DFT results

Zr3NiIrPdAl3 (P-6, #174) was studied in r2SCAN meta-GGA, where its Drude plasma energy ħΩ_p equals 2.97 eV, its root-mean-square Fermi velocity equals 4.20 ×10⁵ m/s, its product of electrical resistivity ρ and carrier mean free path λ equals 26.4 ×10⁻¹⁶ Ω m², its ħω_p,min equals 1.02 eV, its ω_p,max equals 4.94 eV and its ρ × λ (best axis) equals 10.0 ×10⁻¹⁶ Ω m².
Pd5ZnSe (P4/mmm, #123) was studied in r2SCAN meta-GGA, where its Re(ε) at 633 nm equals -9.8 and its imaginary part of the dielectric function at 633 nm equals 22.
Within DFT (PBEsol), AgZrRuRh (F-43m, #216) is found to have a softest optical mode frequency at q = 0 (negative if unstable) of 132.0 cm⁻¹.
Within r²SCAN+U, Na2Cu(SO4)2·6H2O (P2_1/c, #14) is found to have an energy above the convex hull of 4 meV/atom and a D_calc of 2.28 g/cm³.
In3CrCl6 (R-3c, #167) was studied in r²SCAN+U+rVV10, where its computed minimum direct band gap equals 1.56 eV.
Zn (0001) on top of Si-ended X1 oxyorthosilicate-structured La2SiO5 (010) was studied in r²SCAN+rVV10, where its film–substrate separation equals 2.29 Å.
Within r2SCAN meta-GGA, TmZn12 (I4/mmm) is found to have an average interband ε₂ between 800 and 2500 nm of 45.
YPdSn (P-62m, #189) was studied in r2SCAN meta-GGA, where its absorption cross section per particle volume (C_abs/V) for a small sphere immersed in water, 400 to 700 nm equals 15 μm²/μm³ and its absorption cross section per particle volume (C_abs/V) for a small sphere immersed in water, 700 to 1350 nm equals 8.4 μm²/μm³.
Within MACE-MPA-0 (machine-learned potential), Au4CoSn2S7 (C2, #5) (remark: not the ground state) is found to have a V/N of 25 Å³ per atom.
Substitutional N on the O site (site 5 of 5) in Cs2Bi2O5 (P1, #1) (5% N-doped) was studied in DD-r²SCANH (remark: doubtful), where its computed largest eigenvalue gap in the neighborhood of the Fermi level equals 1.913 eV, its computed highest occupied to lowest unoccupied eigenvalue gap equals 1.913 eV and its total spin magnetic moment of the cell equals 1 Bohr magnetons.
Within DFT (PBEsol), ZrNi2As2 (I4/mmm, #139) is found to have an electronic density of states near the Fermi level (within about 0.2 eV) of 0.521 states/eV per atom, an elastic stiffness coefficient c11 of 212.0 GPa, an elastic stiffness coefficient c12 of 124.8 GPa, an elastic stiffness coefficient c13 of 131.4 GPa, an elastic stiffness coefficient c33 of 178.9 GPa and an elastic stiffness coefficient c44 of -1.73 GPa.
Within HSE06 hybrid DFT, ZnSnO3 (Amm2) is found to have a softest optical mode frequency at q = 0 (negative if unstable) of 48.10 cm⁻¹.
Within r2SCAN meta-GGA, ZnBeS2 (P-4m2, #115) (remark: signs depend on the cell's orientation) is found to have a Pockels tensor component r51 (electronic part) of 0.73 pm/V and a Pockels tensor component r13 (electronic part) of 0.75 pm/V.
TaMoIr4Co2 (Pm, #6) ((1,1) superlattice) was studied in BEEF-vdW, where its electronic density of states near the Fermi level (within about 0.4 eV) equals 0.718 states/eV per atom.
Nb3WMo8 (Immm, #71) was studied in r2SCAN meta-GGA, where its Re(ε) at 633 nm equals -1.6 and its imaginary part of the dielectric function at 633 nm equals 26.
TaNb6W5 (Immm) was studied in r2SCAN meta-GGA, where its absorption cross section per particle volume (C_abs/V) for a small sphere immersed in water, 400 to 700 nm equals 12 μm²/μm³ and its absorption cross section per particle volume (C_abs/V) for a small sphere immersed in water, 700 to 1350 nm equals 4.5 μm²/μm³.
Within r2SCAN meta-GGA, Y2VO4(PO4) (I-4m2) is found to have a C11 of 256 GPa, a C12 of 40.7 GPa, a C13 of 92.0 GPa, a C33 of 351 GPa, a C44 of 56.5 GPa and a C66 of 17.3 GPa.
Substitutional Mg on the Cu site in Cu3NbSe2S2 (Cmm2, #35) (4c lattice site at (0.25, 0.25, 0.48) in reduced coordinates) was studied in r²SCAN with HSE06 band edges (remark: further charges may be stable), where its ZPL (h⁺ capture at q = 0) equals 1.61 eV.
Within r2SCAN meta-GGA, In2O3 (C2/m, #12) is found to have a V/N of 13 Å³ per atom. In experiments on In2O3 (R-3c), the volume is 12.61 Å³/atom (diffraction).
Within DFT (PBEsol), MnFe2Ge3 (Cmmm) is found to have a heat of formation of -0.2 eV/atom.
Within HSE06 hybrid DFT, ZrPdAuSn (F-43m) is found to have a softest optical mode frequency at q = 0 (negative if unstable) of 83.42 cm⁻¹.
Ti6BiSb (Amm2, #38) was studied in r2SCAN meta-GGA, where its shortest Ti–Ti bond length equals 2.70 Å, its shortest Ti–Sb distance equals 2.85 Å and its shortest Ti–Bi distance equals 2.86 Å.
Within r2SCAN meta-GGA, CsHg(SO4)2 (P-3, #147) is found to have a heat of formation of -1.3 eV/atom.
Within r2SCAN meta-GGA, Sc2PtCu2 (Immm, #71) is found to have an ε″ (interband, 3 eV) of 13 and an ε″ (interband, 5 eV) of 7.8.